First-principles data

Calculations on OsOF₃ in Cc with r2SCAN+rVV10 yield a volume of 12.2 Å³ per atom.

Calculations on Pt2CuIn in P4/mmm with r²SCAN yield an energy above competing phases of 9 meV/atom and a states at Fermi level of 0.26 per eV per atom.

With r²SCAN, we obtain for TlAgTiTe₃ in P2₁/m an electronic permittivity by r2SCAN of 19.37.

With GGA-PBE, we obtain for TlF in Fm3̄m a density of 8.06 g/cm³, an energy above competing phases of 36 meV/atom and a cohesive energy of 3.28 eV/atom. Measurements on TlF (Pbcm) find a density of 8.23 g/cm³ (277 K) and a cohesive energy of 582 kJ/mol (heats of formation).

Calculations on RbAgCuF₆ in C2/c with r²SCAN yield a largest altermagnetic splitting of 0.13 eV, a mean altermagnetic splitting of 0.031 eV and a lead of the best altermagnetic order over the best other of 10.5 meV per magnetic atom.

Calculations on Gd₆MnBi₂ in P6̄2m with r²SCAN yield a shear modulus of 31 GPa and a Young's modulus of 78 GPa.

With the Bethe-Salpeter equation (on r2SCAN's bands), we obtain for NaAlS₂ in I4̄2d a binding energy of the lowest singlet exciton by the Bethe-Salpeter equation of 0.317 eV, a height of the first bright exciton above the lowest singlet of 0.000 meV, a total oscillator strength of the first bright exciton of 1.87 per nm³ and a best-polarised oscillator strength of the first bright exciton of 5.6 per nm³.

Calculations on LuScPtAu in F-43m with r²SCAN yield a share of sunlight that a flat surface absorbs of 35 %, a plasmonic quality −ε1/ε2 at 633 nm of 0.88, a reflectance at 633 nm of 58 %, a transmittance of daylight through a film 10 nm thick of 57 %, a contrast of the reflectance between polarisations at 633 nm of 0 points and a ratio of the second-greatest to the greatest of the three principal plasma energies of 1.

With HSE, we obtain for NaGeSbO5 in C2/c a computed least direct gap of 4.16 eV, a density of 4.97 g/cm³ and an energy above competing phases of -23 meV/atom.

With r²SCAN, we obtain for ErB₂C₂ in P4/mbm (remark: 4f moments left out) a magnetic moment of 0.00 μB per atom.

Calculations on CuAlS₂ in Pmc2₁ with HSE yield a computed band gap of 2.93 eV. When CuAlS2 (I-42d) is measured, the band gap is 3.45 eV.

With GGA-PBEsol, we obtain for rocksaline MgMoN₂ a lowest optical phonon at the zone centre (negative if imaginary) of 122.4 cm⁻¹, a mean lattice thermal conductivity at 300 K of 54.91 W/(m K), a lattice thermal conductivity across the c axis at 300 K of 68.11 W/(m K), a lattice thermal conductivity along the c axis at 300 K of 28.50 W/(m K) and a mean lattice thermal conductivity at 300 K with a single isotope of each element of 67.62 W/(m K).

With GGA-PBE, we obtain for RbYTe₂ in P6₃/mmc a density of 4.70 g/cm³, an energy above competing phases of -104 meV/atom and a cohesive energy of 3.86 eV/atom.

With GGA-PBEsol, we obtain for Cu₄OSe in P4̄3m a computed band gap of 1.14 eV.

Calculations on TiPd₂ in I4/mmm with GGA-PBEsol yield a volume of 14.9 Å³ per atom.

Calculations on RhAgCu₂ in P4/mmm (same cell size and shape as NiAgCu₂) with r²SCAN yield a density of states within about 0.2 eV of the Fermi level of 0.679 states/eV per atom, a mean Fermi velocity of 4.045 10⁵ m/s, a Drude plasma energy (mean over directions) of 5.608 eV, a Drude plasma energy (in the basal plane) of 5.849 eV, a Drude plasma energy (along c) of 5.092 eV and a resistivity times mean free path, ρλ (mean over directions) of 7.906 10⁻¹⁶ Ω m².

Calculations on Li₃AuN₄ in R3̄m with r²SCAN yield a density of 5.24 g/cm³, a cohesive energy of 3.73 eV/atom and a states at Fermi level of 0.245 per eV per atom.

With r2SCAN+rVV10, we obtain for Pb₃SnSiS₇ in P6₃ (temperature: 300) a lattice thermal conductivity in its best direction at 300 K by the Boltzmann equation in r2SCAN of 0.97 W/(m K), a mean lattice thermal conductivity with one isotope of each element at 300 K by the Boltzmann equation in r2SCAN of 0.64 W/(m K), a share of the heat-carrying phonons' scattering that is by four-phonon collisions at 300 K by the Boltzmann equation in r2SCAN of 18 %, a free path beyond which half of the heat is carried at 300 K by the Boltzmann equation in r2SCAN of 4.7 nm, a lattice thermal conductivity along a at 300 K by the Boltzmann equation in r2SCAN of 0.46 W/(m K) and a lattice thermal conductivity along b at 300 K by the Boltzmann equation in r2SCAN of 0.46 W/(m K).

Calculations on cubic perovskite RbMgF₃ with GGA-PBEsol yield a Poisson's ratio (Hill average) of 0.237, a longitudinal speed of sound in a polycrystal of 5.750 km/s, a transverse speed of sound in a polycrystal of 3.377 km/s and an elastic Debye temperature of 469.0 K.

With r2SCAN+U, we obtain for CdNi2O4 in I41/a a magnetic moment of 0.29 μB per atom.

Calculations on beta-LiAl in Fd-3m with GGA-PBEsol yield a bulk modulus of 50 GPa.

Calculations on O'3-NaNiO₂ (-3.6% isotropic strain within the (001) plane) with r²SCAN yield a largest spin moment on one atom of 0.822 μB and a mean in-plane stress, positive in tension of -13.05 GPa. Experimentally, unstrained NaNiO2 (monoclinic Jahn-Teller distorted layered structure, C2/m) has an ordered moment of 1 μB (powder, for Ni, neutron diffraction).

With GGA-PBEsol, we obtain for MgAu in P4/nmm a volume of 18.0 Å³ per atom. When MgAu (Pm-3m) is measured, the volume is 17.31 Å³/atom (diffraction).

With r²SCAN, we obtain for MgZn3Ti2O8 in C2/c a formation energy of -2.56 eV per atom.